Simulation summary

Crystal; Space group; Case; Functional; Result; observed
ILi2O6Sc; R3; N on the O site, site 9b at 0.01 0.38 0.45; r2SCAN with HSE06 band edges; "donor level (+/0) above Ev 1.65 eV; donor level (+/0) below Ec 3.02 eV; acceptor level (0/-) above Ev 2.77 eV; acceptor level (0/-) below Ec 1.90 eV"; -
cubic BaF2; Fm-3m; on the r2SCAN structure; r2SCAN with independent particles and G0W0's gap, at long wavelengths; "optical index n 1.46; birefringence 0.000"; refractive index 1.47 (nominal over transparency range)
Br4Cl2ReTl2; C2/m; -; r2SCAN+rVV10 shifted to the HSE06 gap; "589 nm refractive index along an indicatrix axis inclined at 52° to a 2.30; refractive index n along [010] at λ = 589 nm 2.32; refractive index at 15° from [001] at a wavelength of 589 nm 2.34"; -
Mg4O8SnZr; P2/m; -; r2SCAN; "average bond length from Zr to its 6 closest atoms 2.096 Å; average bond length from Sn to its 6 closest atoms 2.070 Å"; -
Ag2BaF2SrTe2; P4mm; -; r2SCAN; "Ag-projected mean phonon frequency 65 cm-1; Ba-projected mean phonon frequency 96 cm-1; Sr-projected mean phonon frequency 109 cm-1; Te-projected mean phonon frequency 98 cm-1; F-projected mean phonon frequency 217 cm-1"; -
HfTiB4; P6/mmm; -; PBEsol+SOC; "a-axis resistivity at 300 K 5.4 μΩ·cm; ρ (I ∥ c) at 300 K 8.0 μΩ·cm"; -
pyrite-type MgSe2; Pa-3; S on Se's site; r2SCAN with HSE06 band edges; "number of unpaired electrons in the 0 charge state 0.00; number of unpaired electrons in the -1 charge state 1; number of unpaired electrons in the -2 charge state 0.00"; -
perovskite H3LiNi; -; -; PBEsol; "density 3.45 g/cm3; energy above the convex hull of competing phases -19 meV per atom; DOS at the Fermi level 0.14 per eV per atom"; -
CoGa3; P42/mnm; -; r2SCAN; "number of electrons in occupied 3d states per Co atom 8.0; mean energy of the filled cobalt 3d states measured from the Fermi level -2.31 eV; number of electrons in occupied 4s states per Ga atom 1.1; mean energy of the filled gallium 4s states measured from the Fermi level -6.72 eV; number of electrons in occupied 4p states per Ga atom 2.0; mean energy of the filled gallium 4p states measured from the Fermi level -4.42 eV"; -
SbSeI; Pnma; electrons; HSE06+SOC; "thermoelectric power (TEP) at 900 K with doping of 1e+18 per cubic centimetre -628 uV/K; thermoelectric power (TEP) at 900 K with doping of 1e+19 per cubic centimetre -430 uV/K; thermoelectric power (TEP) at 900 K with doping of 1e+20 per cubic centimetre -235 uV/K; thermoelectric power (TEP) at 900 K with doping of 1e+21 per cubic centimetre -67 uV/K"; -
AsAu2Bi; R-3m; -; r2SCAN; "Vzz at the Bi nucleus 4.18 ×10²¹ V/m²; asymmetry parameter η of the Bi EFG tensor 0.00; magnitude of the Bi quadrupole coupling constant 42.7 MHz; Bi NQR frequency ν_NQR (highest line) 7.11 MHz; Vzz at the As nucleus 1.61 ×10²¹ V/m²; asymmetry parameter η of the As EFG tensor 0.00"; -
AlHfZn; Imma; -; r2SCAN; volume 16.5 A^3/atom; -
C11H9CuN2O6P; P-1; -; r2SCAN+rVV10; electron effective mass at 16° from [111] 47 mₑ; -
TaO2F; P6/mmm; -; r2SCAN; "average surface energy γ_avg of the Wulff particle 0.48 J m-2; Wulff area ratio A_{hkl}/A_total for the dominant form 83 %; flatness of the equilibrium crystal habit 1; elongation ratio of the Wulff shape 3.59; equilibrium morphology sphericity 0.77; formation energy of a 5-nanometer particle -3.161 eV atom⁻¹"; -
Al2MgSe4; P-42m; -; r2SCAN; static dielectric constant κ 7.5; -
N2SbU2; I4/mmm; -; r2SCAN; N(EF) including spin-orbit coupling 0.67 per eV per atom; -
SeTeZn2; R3m; -; r2SCAN+rVV10 shifted to the HSE06 gap; "real part of the refractive index at 589 nm with the electric field perpendicular to c 2.80; refractive index at 589 nm for light polarized along c 2.92"; -
Ca2GaIn; Fm-3m; -; r2SCAN; "real part of the dielectric constant at a wavelength of 633 nm -13; ε″(633 nm) 11"; -
AlNi8Zr3; R3m; -; r2SCAN; magnetic moment 0.04 Bohr magnetons per atom; -
antiperovskite Mg3NAs; Pm-3m; at 2.5 GPa; vdW-DF; volume 15.5 A^3/atom; -
GePdSe3; C2/m; -; r2SCAN+rVV10 shifted to the HSE06 gap; "calculated offset of the absorption onset above the band gap 0.22 eV; E_onset (direct absorption, α = 10/μm) 2.31 eV; optical absorption coefficient for vertical transitions at a wavelength of 589 nm 2.7 per μm; ideal PCE at 0.5 μm absorber thickness (direct transitions only) 21.9 %"; -
Ti3SnO; Cmcm; -; r2SCAN; volume 14.8 A^3/atom; -
CaTiSb2; R3m; -; r2SCAN; electronic DOS in a window of about ±0.4 eV centered on the Fermi energy 0.451 states/eV per atom; -
Ga3InO6; R3; -; HSE06; "calculated minimum direct energy gap 4.04 eV; calculated Eg^SOC 3.90 eV"; "(In0.25Ga0.75)2O3 (alloy): band gap 4.55 eV (PLD film); In0.5Ga1.5O3 (alloy, monoclinic beta-Ga2O3 type (dominant), C2/m): band gap 4.55 eV (film)"
FeNbSi; Pnma; -; r2SCAN; magnetic moment 0.00 Bohr magnetons per atom; -
RbInO2; R-3m; -; r2SCAN; bulk modulus B0 99 GPa; -
Sn3Se4Te2; P-3m1; -; r2SCAN+D3(BJ); electronic DOS in a window of about ±0.2 eV centered on the Fermi energy 0.151 states/eV per atom; -
tetragonal perovskite O3RuSr; I4/mcm; -2% uniaxial strain along [001]; r2SCAN+SOC; "electronic DOS in a window of about ±0.2 eV centered on the Fermi energy 0.252 states/eV per atom; maximum local spin moment 1.417 μ_B; maximum absolute site-resolved orbital moment m_orb 0.033 μ_B"; unstrained O3RuSr (perovskite, Pnma): ordered moment 1.4 μB (for Ru, neutron diffraction)
InS; P6_3/mmc; mobile electrons; r2SCAN+SOC; "peak τ-scaled power factor σS²/τ at 300 K under the constraint abs(S) ≥ 100 μV K⁻¹ 1.7 ×10¹⁰ W/(m K² s); peak τ-scaled power factor σS²/τ at 600 K under the constraint abs(S) ≥ 100 μV K⁻¹ 4.8 ×10¹⁰ W/(m K² s)"; -
Sr2YAlS5; Cmc21; at 600 K; r2SCAN; "median free path ℓ of the phonons that carry heat 7.9 nm; median speed of heat-carrying phonons 2.4 km/s; median relaxation time τ of the heat carriers 3.5 ps"; -
Al2Ca2LaNi4; C2/m; -; r2SCAN; electronic density of states at the Fermi level N(EF) 0.60 per eV per atom; -
Ge4Ni7Y3; C2/m; -; r2SCAN; "Ni–Ge nearest-neighbor distance 2.37 Å; Y–Ni nearest-neighbor distance 2.83 Å"; -